DFT results

tetragonal Ba₃Nb₂O₇ [I4/mmm]; r2SCAN; resistivity rise at 300 K 0.47 % per K; resistivity at 77 K 1.4 μΩ cm; resistivity of 8nm wire along best of three axes at 300 K 24 μΩ cm; current weighted mean free path at 300 K 12 nm; Drude lifetime at 300 K 22 fs; electronic thermal conductivity by Wiedemann Franz at 300 K 36 W/(m K)
monoclinic RbVTe₂ [C2/c]; r²SCAN+rVV10; sizes of spin moments (with spin-orbit coupling, V) 1.99 μB; net spin moment (with spin-orbit coupling) 2.01 μB per formula unit
orthorhombic Mn₂HfWO₈ [Cmmm]; r²SCAN+U and HSE06; strongest infrared line 361 cm-1; strongest infrared line's intensity 4292 km/mol; total infrared intensity 15169 km/mol; highest polar longitudinal frequency 796 cm-1
tetragonal ordered Ga₀.₇₅Al₀.₂₅P [I-42m], (001) surface, top layer a half layer of Ga, then 2 P, from the bulk band edges; r2SCAN; surface ionization energy 5.2 eV
Cd5(BO3)3F [Cm]; r2SCAN; refractive indices for light polarised (at θ = 21° from z and φ = 180° from x) 1.810; refractive indices for light polarised (along b) 1.856; refractive indices for light polarised (at θ = 69° from z and φ = 0° from x) 1.884
rhombohedral Sc₃ZrIr₄ [R-3m]; r2SCAN; unscreened plasma energy of free electrons 5.05 eV; least unscreened plasma energy over polarisations 5.00 eV; lowest plasmon 12.83 eV; plasmonic quality −ε1/ε2 at 633 nm 0.44; sunlight absorbed by an opaque piece 42 %; daylight through a 10 nm film 40 %
monoclinic CaMoO₃ [P2₁/c]; r²SCAN+U; elastic constant (C46) -1.5 GPa
monoclinic K₃CdB₅O₁₀ [P2₁/c]; r2SCAN; field gradient Vzz (Cd) 7.06 ×10²¹ V/m²; field gradient's asymmetry (Cd) 0.90
cubic Na₂HgI₄ [Fd-3m]; r²SCAN+rVV10; electron density of states mass 0.24 m_e; effective density of conduction states at 300 K 2.9e+18 per cm³; distance to the next conduction band 0.14 eV; hole mass 1.5 m_e; hole density of states mass 4.4 m_e; effective density of valence states at 300 K 2.3e+20 per cm³
rhombohedral Sc₄Cu₂AuZn [R-3m]; r2SCAN; wavelength (dip in reflectance) 480 nm; reflectance (dip in reflectance) 33 %
cesium bismuth bromide perovskite; revTPSS; volume 41 Å³/atom [measured: volume = 38.79 Å³/atom (diffraction)]
monoclinic Sr₂CrNbO₆ [C2/m], pressure: 2 GPa; PBEsol (remark: not the ground state; without LO-TO splitting); highest zone-center phonon 814 cm-1
monoclinic Ca₄Nb₂O₉ [P2₁/c], titanium substitutional on niobium (Ti_{Nb}), Wyckoff position 4e at (0.33, 0.51, 0.16); r²SCAN with HSE06 band edges; unpaired electrons (charge +2) 1; unpaired electrons (charge +1) 0.00; unpaired electrons (charge -1) 0.00
monoclinic FeGaSbO₆ [C2/c]; r²SCAN+U; field gradient Vzz (Sb) -7.57 ×10²¹ V/m²; field gradient's asymmetry (Sb) 0.70; quadrupole coupling size (Sb) 99.4 MHz; highest NQR line (Sb) 27.6 MHz
cubic Ca₄Al₆O₁₂S [I-43m]; r2SCAN; mean on site force constant (Ca) 128 N/m; mean on site force constant (Al) 480 N/m; mean on site force constant (O) 286 N/m; mean on site force constant (S) 81 N/m
rhombohedral BiSb₃Te₆ [R-3m], (0001) surface, top layer 4 Te, then BiSb₃, from the bulk band edges; r²SCAN+rVV10; surface electron affinity 4.4 eV
orthorhombic Mg₃P₂O₈ [Cmce], in the Mg₃V₂O₈ lattice; MS-PBEl; electron effective mass 0.42 m_e
orthorhombic lanthanum chromium triantimonide [Pbcm]; r²SCAN+rVV10; log moment slope with log volume 0.72; hydrostatic bulk modulus 66.4 GPa [measured: bulk modulus = 79.8 GPa (orthorhombic Pbcm, 300 K, synchrotron powder XRD in diamond anvil cell)]
rhombohedral Zn₃Al₂S₆ [R3], free carriers (electrons); HSE06 with spin–orbit coupling; Seebeck coefficient at 900 K (doping 1e+18 per cm³) -474 μV/K; Seebeck coefficient at 900 K (doping 1e+19 per cm³) -283 μV/K; Seebeck coefficient at 900 K (doping 1e+20 per cm³) -148 μV/K
orthorhombic AgGe₂SiAs₄ [Fmm2]; r2SCAN; volume 23 Å³/atom
rhombohedral BaCuZnAl [R3m]; r2SCAN; formation energy -0.2 eV/atom
aluminum nitride, calcium substitutional on aluminum adjacent to a silicon substitutional on aluminum (Ca_{Al}–Si_{Al}); HSE06 (remark: another spin is within 0.1 eV); net spin moment (charge +2) 2 μB
monoclinic Ba₃In₂P₄ [C2/c], carbon substitutional on phosphorus (C_{P}), on the 8f position with (x, y, z) = (0.16, 0.09, 0.57); r²SCAN+rVV10 with HSE06 band edges; transition level above valence band (0/-1) 0.54 eV; transition level below conduction band (0/-1) 1.28 eV
Au3In [Pmm2]; r2SCAN; electron-phonon coupling constant λ 0.600; electrons' mean free path at 300 K 8.426 nm